r2SCAN gives Pd14MnW (#123) a Drude plasma energy ħΩ_p of 3.86 eV, a Fermi velocity v_F (rms) of 3.13 ×10⁵ m/s, a ρ·λ of 12.5 ×10⁻¹⁶ Ω m², an ω_p,min of 3.35 eV, a max. plasma freq. of 4.09 eV and a ρλ product along the best axis of 11.7 ×10⁻¹⁶ Ω m².
r2SCAN predicts that VNb5 (#12) has a volume per atom of 17.5 Å³ per atom.
r2SCAN+U predicts that Ra2MnZrO6 (Fm-3m) has an electron band mass of 1.70 m_0.
rMS-RPBEl gives neutral V_Ni in Au7Ni (#225) (simulation box of 32 atoms) (remark: doubtful: the average over energy may be far from the value at the Fermi level itself, and can even change the other way) a density of states within about 0.4 eV of the Fermi energy of 0.522 states/eV per atom.
r2SCAN predicts that FeMnSc2Ge2C (#8) has an elastic modulus c11 of 187 GPa, an elastic modulus c12 of 69.8 GPa, an elastic modulus c13 of 51.6 GPa, an elastic modulus c22 of 187 GPa, an elastic modulus c23 of 99.8 GPa and an elastic modulus c33 of 192 GPa.
rigid-ion Morse (force field) predicts that Cu2BaO2 (#141) (at 9 GPa) (remark: doubtful: it relaxed to a cell whose proportions differ from the given one's by over 8%) has a volume per atom of 14.0 Å³ per atom. In the lab, Cu2BaO2 (I41/amd) at ambient pressure shows a volume of 16.48 Å³/atom (diffraction).
r2SCAN+D4 predicts that perovskite InBiO3 (#33) ((001) in-plane biaxial strain of +2.4%) has an ε(0) of 48.9. In experiments on InBiO3 (Pnma), the static permittivity is 45 (film, impedance analyser).
r2SCAN predicts that PtMnTi2 (#225) has a Ti 3d orbital occupancy per atom of 2.9, a centroid of the occupied Ti 3d PDOS (E_F = 0) of -2.26 eV, a Mn 3d orbital occupancy per atom of 5.9, a centroid of the occupied Mn 3d PDOS (E_F = 0) of -2.16 eV, a Pt 5d orbital occupancy per atom of 8.8 and a centroid of the occupied Pt 5d PDOS (E_F = 0) of -4.74 eV.